Computed values

## GaBP2 (No. 156)
DFT-r2SCAN results
volume: 16 Å3/atom

## Ga2AlAs3 (No. 8)
DFT-PBEsol results
volume: 23 Å3/atom

## SrPtBe2Si (No. 107)
DFT-PBEsol results
volume: 16 Å3/atom

## rutile-type zirconia
DFT-r2SCAN results
volume: 13 Å3/atom
measured: ZrO2 (P21/c): volume = 11.72 Å³/atom (diffraction)

## Be2NiS3 (No. 131)
DFT-r2SCAN results
volume: 15 Å3/atom

## diamond-cubic germanium
DFT-PBE results
volume: 24 Å3/atom
measured: volume = 22.63 Å³/atom (diffraction)

## AlSbO3 (No. 148)
r2SCAN+rVV10 results
volume: 14 Å3/atom

## Pb(HCO2)2 (Imm2)
DFT-r2SCAN results
volume: 12 Å3/atom